Calculated properties

- AlSb: DD-RSH-CAM theoretical DD-RSH-CAM band gap 1.81 eV; vs lab value: band gap 1.68 eV (27 K)